DFT results

According to DFT-r2SCAN, TaVMn2Fe2Ge2 [P-4m2] has a mean-field ordering temperature of 1320 K and a paramagnetic Curie temperature θp of -426 K.
In experiments on LuMn4Al8 (I4/mmm), the Curie-Weiss temperature is 10 K (ThMn12 type). According to DFT-r2SCAN, LuMn4Al8 [I4/mmm] (remark: With all its spins parallel, the crystal lies 31 meV per spin above this order in r2SCAN, which is far less than in the model. So its spins don't follow the model, and none of these values can be relied on) has a mean-field ordering temperature of 1090 K, a paramagnetic Curie temperature θp of -878 K, a total magnon bandwidth W_mag of 353 meV and a spin-wave velocity vsw (maximum) of 120 km s⁻¹.
According to r2SCAN+U, NiRuF5 [C2/c] has a mean-field ordering temperature of 67 K, a paramagnetic Curie temperature θp of -44 K, a total magnon bandwidth W_mag of 32 meV, a spin-wave velocity vsw (maximum) of 5.7 km s⁻¹ and a lowest spin-wave speed c_min of 0.62 km s⁻¹.
In experiments on Cs2AgF4 (Cmce), the Curie-Weiss temperature is 30 K (from the paramagnetic susceptibility). At the DFT-r2SCAN level, K2NiF4-type Cs2AgF4 [I4/mmm] shows a mean-field ordering temperature of 308 K, a paramagnetic Curie temperature θp of 308 K and a total magnon bandwidth W_mag of 387 meV.
At the r2SCAN+rVV10 level, CsNaVTe3 [Cmcm] shows a mean-field ordering temperature of 264 K, a paramagnetic Curie temperature θp of 248 K, a total magnon bandwidth W_mag of 290 meV and a spin-wave velocity vsw (maximum) of 12 km s⁻¹.
According to DFT-r2SCAN, K3Fe2Se4 [Pnma] has a mean-field ordering temperature of 856 K, a paramagnetic Curie temperature θp of -184 K, a total magnon bandwidth W_mag of 132 meV, a spin-wave velocity vsw (maximum) of 31 km s⁻¹ and a lowest spin-wave speed c_min of 3.0 km s⁻¹.
At the DFT-r2SCAN level, MnNi2Ge3 [Cmmm] shows a mean-field ordering temperature of 1050 K, a paramagnetic Curie temperature θp of -240 K and a total magnon bandwidth W_mag of 293 meV.
According to DFT-r2SCAN, Sc3Co3Zn8 [Immm] has a mean-field ordering temperature of 1150 K, a paramagnetic Curie temperature θp of 1140 K and a total magnon bandwidth W_mag of 797 meV.
At the DFT-r2SCAN level, CoPtGe [P21/m] shows a mean-field ordering temperature of 825 K, a paramagnetic Curie temperature θp of 825 K and a total magnon bandwidth W_mag of 711 meV.
According to r2SCAN+U+rVV10, Na6NiBr6Cl2 [Fm-3m] has a mean-field ordering temperature of 3.3 K, a paramagnetic Curie temperature θp of -10 K and a total magnon bandwidth W_mag of 1.7 meV.
According to r2SCAN+U, RbSr2CoO4 [Cmcm] has a mean-field ordering temperature of 81 K and a paramagnetic Curie temperature θp of -90 K.
According to DFT-r2SCAN, Sc3Zr3FeSb2 [P-62m] has a mean-field ordering temperature of 688 K and a paramagnetic Curie temperature θp of 688 K.